Computed values

RbNa2AuO2 (Pnnm) by r2SCAN → rms displacement along one axis at 0 K (Rb) 0.054 Å, rms displacement along one axis at 0 K (Na) 0.068 Å, rms displacement along one axis at 0 K (Au) 0.037 Å, rms displacement along one axis at 0 K (O) 0.066 Å
PtCoO2 (0001) on Li2Te (111) by r2SCAN+rVV10 with HSE06 band edges (remark: this method failed a lab check: a barrier's change between two metals on one substrate) → electron barrier 0.907 eV, hole barrier 2.01 eV
monocalcium ferrite (Pnma) by r2SCAN+U (remark: without LO-TO splitting) → highest zone-center phonon frequency 646 cm-1; vs experimental value: highest zone-centre phonon 661 cm⁻¹ (single crystal, 20 K, polarized Raman scattering)
NaAlS2 (P-4m2) by GAM → volume 23.1 Å³/atom
Tl2Ca2US6 (C2/m) by r2SCAN+rVV10 → mean Bader charge (Tl) 0.64 e, mean Bader charge (Ca) 1.51 e, mean Bader charge (U) 2.18 e, mean Bader charge (S) -1.08 e
NiGe3 (Pnma) by r2SCAN → net magnetic moment 0.00 μB/atom
Tl5NpSe4 (C2/m) by HSE06 → calculated band gap 0.50 eV
Sr6Pd5 (Immm) by r2SCAN → formation energy -0.51 eV/atom
bütschliite K2Ca(CO3)2 by r2SCAN → strongest infrared line 1432 cm-1, strongest infrared line's intensity 5740 km/mol, total infrared intensity 7382 km/mol, highest polar longitudinal frequency 1558 cm-1
La3Cu2Sn2(101) surface (Immm), outermost layer La, subsurface La and Sn and, on the other side, outermost layer La, subsurface Sn by r2SCAN → mean surface energy 1.05 J/m², mean tensile surface stress averaged over directions 0.7 N/m
marcasite-type FeSe2 (Pnnm), Br on Se's site by r2SCAN with HSE06 band edges → emission width at 300 K (hole capture at charge 0) 0.21 eV
NaNpO2(OH)2 (P2_12_12_1) by r2SCAN → bulk modulus 55 GPa
Mg4Nb2O9(10-10) surface (P-3c1), outermost layer Mg2O2, subsurface O, from the bulk band edges by HSE06 → surface electron affinity 1.74 eV
K3Mn4F12 (Im-3m) by r2SCAN+U → mean Bader basin volume (K) 17.9 Å³, mean Bader basin volume (Mn) 9.1 Å³, mean Bader basin volume (F) 14.8 Å³
Sb2TeSe2 (R-3m) by r2SCAN+rVV10 → nearest neighbours (Sb–Se) 2.81 Å, nearest neighbours (Sb–Te) 3.15 Å
CrRhPt (C2/m) by r2SCAN with spin–orbit coupling → magnetic anisotropy constant 2.41 MJ/m³, magnetic anisotropy energy 0.63 meV per magnetic atom
lithium indium pyrophosphate (P2_1) by r2SCAN → elastic constant (C44) 49.0 GPa, elastic constant (C55) 35.0 GPa, elastic constant (C66) 55.4 GPa, elastic constant (C15) -25.6 GPa, elastic constant (C25) -23.4 GPa, elastic constant (C35) -20.7 GPa
Zn2Sn2SbAs3 (C2) by HSE06 with spin–orbit coupling → undoped conductivity over relaxation time (best conducting, 300 K) 0.00011 ×10¹⁸ per Ω m s, undoped conductivity over relaxation time (best conducting, 600 K) 0.027 ×10¹⁸ per Ω m s, undoped conductivity over relaxation time (best conducting, 900 K) 0.22 ×10¹⁸ per Ω m s, undoped conductivity over relaxation time (second, 300 K) 7.8e-05 ×10¹⁸ per Ω m s, undoped conductivity over relaxation time (second, 600 K) 0.022 ×10¹⁸ per Ω m s, undoped conductivity over relaxation time (second, 900 K) 0.18 ×10¹⁸ per Ω m s
antifluorite diberyllium boride by B3LYP → elastic constant C33 240 GPa, elastic constant C44 135 GPa, elastic constant C66 135 GPa
Ca4YAu5 (P4/mmm) by r2SCAN → shear modulus 22.9 GPa, Young's modulus 61.0 GPa, Poisson ratio 0.33, density 8.75 g/cm³, hydrostatic bulk modulus 60.3 GPa, universal anisotropy index 0.05
A15 Mo3Sn by r2SCAN → states at Fermi level with spin-orbit coupling 0.55 per eV per atom
Ba2Ac2Mn4O11 (Cmmm) by HSE06 → calculated band gap 1.50 eV
vertical Mg(OH)2/Mo0.25W0.75Se2 heterostructure of monolayers by r2SCAN+rVV10 → binding energy 13.9 meV/Å², spacing 2.72 Å, interface dipole -0.0971 eV
ScAu2In (Fm-3m), (110) surface, slab: large by learned potential, on a structure that it relaxed and DFT didn't → adsorption energy of H by a learned potential, on a structure that it relaxed and DFT didn't -0.10 eV, adsorption energy of S by a learned potential, on a structure that it relaxed and DFT didn't -2.24 eV, adsorption energy of H less that of S by a learned potential, on a structure that it relaxed and DFT didn't 2.14 eV
antimony(V) fluoride (C2/c) by r2SCAN+rVV10 → shear modulus 11.8 GPa, Young's modulus 29.9 GPa, Poisson ratio 0.27, density 4.35 g/cm³, hydrostatic bulk modulus 19.0 GPa, universal anisotropy index 5.0
SrAgAlF6 (P-31c) by r2SCAN → nearest neighbours (Al–F) 1.81 Å, nearest neighbours (Sr–F) 2.46 Å, nearest neighbours (Ag–F) 2.47 Å
Li3Hg2SbO6 (C2/m) by HSE06 → calculated least direct gap 2.26 eV, calculated band gap with spin-orbit coupling 1.91 eV, calculated least direct gap with spin-orbit coupling 2.23 eV
Ti3O3N2 (Cmcm) by r2SCAN with spin–orbit coupling → undoped Seebeck coefficient with scattering by density of states (900 K) 462 μV/K
Ag14Sb12O37 (R3) by LDA → bulk modulus 85 GPa
Ti3Mo2Au (P4/mmm) by r2SCAN → electrons per atom (filled shells, Ti 3d) 2.8, band centre from the Fermi level (filled shells, Ti 3d) -1.56 eV, electrons per atom (filled shells, Mo 4d) 5.5, band centre from the Fermi level (filled shells, Mo 4d) -1.72 eV, electrons per atom (filled shells, Au 5d) 9.6, band centre from the Fermi level (filled shells, Au 5d) -5.45 eV
Li2SrBr4 (C2/m) by r2SCAN+rVV10 → calculated band gap 5.19 eV
CaGe3S4 (Cmcm), holes in the valence band by r2SCAN with spin–orbit coupling (remark: The undoped crystal's own electrons and holes change the coefficient by 10 μV/K or more up to 10¹⁸ per cm³ at 900 K, and the second set's often at heavier doping and lower temperature too. Those values hang on the gap, and on giving electrons and holes the same relaxation time. r2SCAN usually makes a gap too narrow. HSE06 gives these bands a gap of 1.10 eV) → Seebeck coefficient at 300 K (doping 1e+18 per cm³) 313 μV/K, Seebeck coefficient at 300 K (doping 1e+19 per cm³) 132 μV/K, Seebeck coefficient at 300 K (doping 1e+20 per cm³) 34 μV/K